First-principles data

| formula | space group | case | experimental value | method | remark | top zone-centre optical mode [cm-1] |
|---|---|---|---|---|---|---|
| tetragonal LaMnSbO | P4/nmm | - | - | DFT-r2SCAN | without LO-TO splitting | 394 |
| 3R-MoS$_2$ | R3m | uniaxially strained by +1% along [1$\bar{1}$00] | unstrained MoS2 (P63/mmc): highest zone-centre phonon = 470 cm⁻¹ (300 K, infrared reflectivity) | GFN1-xTB (tight binding) | doubtful: it relaxed to a cell whose proportions differ from the given one's by over 8%; without LO-TO splitting | 401 |
| orthorhombic FeTeS | Pmn2$_1$ | - | - | DFT-r2SCAN | without LO-TO splitting | 365 |
| tetragonal BaTa$_2$P$_2$ | I4/mmm | - | - | DFT-PBEsol | without LO-TO splitting | 332 |